Calculated properties

| Compound | Space group | System | Method | Result | expt. |
|---|---|---|---|---|---|
| rhombohedral Cd4ZnO5(11-20) slab | R3m, No. 160 | 5.2 Å film | vdW-DF-C09 | VBM depth below vacuum 5.49 eV | - |
| Mg2GeO4 | R-3 | - | SevenNet-l3i5 (machine-learned potential) | cell volume per atom 13.8 Å³ per atom | Mg2GeO4 (Fd-3m): volume 10.01 Å³/atom (diffraction) |